{"compound": "Cu₂La", "space_group": "P6/mmm", "system": "(101̄0) face, top layer Cu, then La", "method": "r2SCAN meta-GGA", "surface formation energy [J/m²]": 1.29}
{"compound": "CH₃OSCl", "space_group": "P2₁/c", "method": "HSE06 hybrid DFT", "calculated band gap Eg [eV]": 3.33}
{"compound": "Ti10Hg7N6", "space_group": "P-6m2", "method": "r2SCAN meta-GGA", "ΔHf [eV/atom]": -1.11}
{"compound": "1L-ScOBr/1L-GeI₂", "method": "r²SCAN+rVV10", "interlayer adhesion energy [meV/Å²]": 9.22, "van der Waals gap [Å]": 3.62, "interface dipole Δ [eV]": -0.0170}
{"compound": "VCo", "space_group": "P21/m", "method": "revTPSS", "mean density of states in a window of roughly ±0.2 eV centred on EF [states/eV per atom]": 0.939, "⟨vF⟩ [10⁵ m/s]": 2.903}
{"compound": "H₂HgF₄", "space_group": "C2/m", "system": "under 1.5 GPa pressure", "method": "rVV10", "softest optical mode frequency at q = 0 (negative if unstable) [cm^-1]": 84.22}
{"compound": "Ca3Ni4Ge4", "space_group": "Immm", "method": "r2SCAN meta-GGA", "reflectance at 450 nm [%]": 47, "reflectance at 550 nm [%]": 52, "reflectance at 633 nm [%]": 58, "reflectance at 650 nm [%]": 58}
{"compound": "Cs2Au2SnS4", "space_group": "Fddd", "system": "holes", "method": "HSE06 + SOC", "thermoelectric power at 600 K and a carrier density of 1e+18 cm⁻³ [uV/K]": 732, "thermoelectric power at 600 K and a carrier density of 1e+19 cm⁻³ [uV/K]": 533, "thermoelectric power at 600 K and a carrier density of 1e+20 cm⁻³ [uV/K]": 336, "thermoelectric power at 600 K and a carrier density of 1e+21 cm⁻³ [uV/K]": 144}
{"compound": "Sc2O3", "space_group": "P63/mmc", "system": "on the lattice of In2O3", "method": "DFT-LDA", "calculated smallest direct gap [eV]": 3.005, "experiment": "unstrained Sc2O3 (Ia-3): band gap = 5.7 eV"}
{"compound": "Pm-3m MgPd(110) on Fm-3m Cu(110), fit 2", "method": "r²SCAN+rVV10", "work of separation W_sep [J/m²]": 2.81, "shortest interfacial contact distance [Å]": 2.55, "contact potential difference [eV]": -0.328}
{"compound": "RuKF₆", "space_group": "R3̄m", "method": "r2SCAN meta-GGA", "Vzz at the K nucleus [×10²¹ V/m²]": 1.06, "K quadrupolar asymmetry parameter ηQ": 0.00, "absolute value of eQV_zz/h at the potassium nucleus [MHz]": 1.55, "maximum potassium nuclear quadrupole resonance (NQR) frequency [MHz]": 0.773, "Vzz at the Ru nucleus [×10²¹ V/m²]": -0.67, "Ru quadrupolar asymmetry parameter ηQ": 0.00}
{"compound": "C₁₀H₈Br₂Fe", "space_group": "P2₁", "system": "under 2 GPa pressure", "method": "r²SCAN+D3(BJ)", "maximum first-shell bond length around bromine [Å]": 1.876, "dilatation ΔV/V [%]": -11.26}
{"compound": "BiRhTe", "space_group": "P213", "method": "r2SCAN meta-GGA", "ΔHf [eV/atom]": -0.42}
{"compound": "Sn₃InPt₄Sr₂", "space_group": "P4̄m2", "method": "r2SCAN meta-GGA", "reflectance at 450 nm [%]": 51, "reflectance at 550 nm [%]": 65, "reflectance at 633 nm [%]": 59, "reflectance at 650 nm [%]": 59}
{"compound": "KH₃Se₂O₈", "space_group": "P2₁/c", "method": "r2SCAN meta-GGA", "hull distance [meV atom⁻¹]": 2, "cohesive energy Ec [eV/atom]": 3.52, "theoretical density [g cm⁻³]": 2.85}
{"compound": "rhombohedral TaBiBa₂O₆", "method": "HSE06 hybrid DFT", "strong-absorption onset (α = 10 μm⁻¹) [eV]": 4.280, "reflectance R at λ = 589 nm [%]": 13.79, "n(589 nm)": 2.181, "optical constant k at λ = 589 nm": 0.000, "n(193 nm)": 2.672, "optical constant k at λ = 193 nm": 1.082}
{"compound": "V₂Nb₃HfN₆", "space_group": "P3m1", "method": "PET-OMAD-S (machine-learned potential)", "cell volume per atom [Å³ per atom]": 9.9}
{"compound": "rock-salt MgSe", "space_group": "Fm-3m", "system": "-0.75% uniaxial strain along [111]", "method": "DFT (PBEsol)", "cell volume per atom [Å³ per atom]": 20.1}
{"compound": "Ti₂ZrSr₃O₉", "space_group": "P3̄m1", "system": "cell parameters taken from Ba₃ZrTi₂O₉", "method": "evGW0@r²SCAN", "calculated band gap Eg [eV]": 4.14}
{"compound": "Mg6MnVO8", "space_group": "P4/mmm", "method": "r²SCAN+U shifted to the HSE06 gap", "refractive index n (λ → ∞)": 1.83, "ε∞": 3.35, "n(589 nm)": 1.86, "birefringence Δn at long wavelengths": 0.062, "double refraction for 589 nm light": 0.082, "Abbe number": 34}
{"compound": "Al₂Cu₉Nd", "space_group": "I4₁/amd", "method": "r2SCAN meta-GGA", "Bader partial charge averaged over Nd sites [e]": 1.62, "Bader partial charge averaged over Cu sites [e]": -0.53, "Bader partial charge averaged over Al sites [e]": 1.57}
{"compound": "ZrHfCS", "space_group": "P6₃mc", "system": "S-site Br, 1 out of 8", "method": "BEEF-vdW", "mean density of states in a window of roughly ±0.4 eV centred on EF [states/eV per atom]": 0.265}
{"compound": "antiperovskite MgCo3C", "space_group": "Pm-3m", "method": "r2SCAN meta-GGA", "lattice parameter along the a axis [Å]": 3.759, "experiment": "a = 3.802 Å (powder X-ray diffraction)"}
{"compound": "CaMgAuIn", "space_group": "Cmc21", "method": "r2SCAN meta-GGA", "reflectance at 450 nm [%]": 60, "reflectance at 550 nm [%]": 56, "reflectance at 633 nm [%]": 53, "reflectance at 650 nm [%]": 53}
{"compound": "ZnAuSr₂", "space_group": "Amm2", "method": "r2SCAN meta-GGA", "N_4d(EF) of Sr in states/(eV·Sr atom)": 0.70, "N_5d(EF) of Au in states/(eV·Au atom)": 0.043, "N_3d(EF) of Zn in states/(eV·Zn atom)": 0.005}
{"compound": "Ag₆SeSF₂", "space_group": "P1", "method": "r²SCAN + SOC", "remark": "The undoped crystal's own electrons and holes change the coefficient by 10 μV/K or more up to 10¹⁸ per cm³ at 600 K and up to 10¹⁹ at 900 K, and the second set's often at heavier doping and lower temperature too. Those values, of which some even have their sign reversed, hang on the gap, and on giving electrons and holes the same relaxation time. r2SCAN usually makes a gap too narrow. HSE06 gives these bands a gap of 1.28 eV", "intrinsic S at T = 600 K (DOS scattering model) [uV/K]": -579, "intrinsic S at T = 900 K (DOS scattering model) [uV/K]": -403}
{"compound": "Pb7Cl2F12", "space_group": "P-6", "method": "r2SCAN meta-GGA", "remark": "has imaginary modes; without LO-TO splitting", "highest optical phonon frequency at Γ [cm^-1]": 355}
{"compound": "La3SiO2N3", "space_group": "Fmm2", "method": "r2SCAN meta-GGA", "largest component of the Pockels tensor [pm/V]": 5.46, "maximum n³r [pm/V]": 86.2, "maximum n³r/ε with ε along the applied field [pm/V]": 2.12}
{"compound": "Cs₂(C₆HO₄Cl₂)₂(C₆H₂O₄Cl₂)·6H₂O", "space_group": "P1̄", "method": "r²SCAN+rVV10 shifted to the HSE06 gap", "calculated absorption onset relative to the band gap [eV]": 0.00, "energy at which direct absorption first reaches 10 per micrometre [eV]": 2.05, "ideal solar cell efficiency for a 0.5 μm thick absorber with direct absorption only [%]": 21.9}
{"compound": "Mg3Rh2Pt", "space_group": "Cmmm", "method": "r2SCAN meta-GGA", "elastic modulus c11 [GPa]": 228, "elastic modulus c12 [GPa]": 66.1, "elastic modulus c13 [GPa]": 107, "elastic modulus c22 [GPa]": 228, "elastic modulus c23 [GPa]": 105, "elastic modulus c33 [GPa]": 169}
{"compound": "CdLi₂SiSeSTe₂", "space_group": "Cm", "method": "DFT (PBEsol)", "transverse elastic wave velocity in the polycrystal [km/s]": 1.779, "Debye temperature from elastic constants [K]": 201.8}
{"compound": "MoCrGa₂O₆", "space_group": "C2/c", "system": "(110) face, top layer O, then Cr", "method": "r²SCAN+U", "on-site magnetic moment μ of the outermost Cr atoms [μB]": 2.19, "on-site magnetic moment μ of the outermost Mo atoms [μB]": 1.66}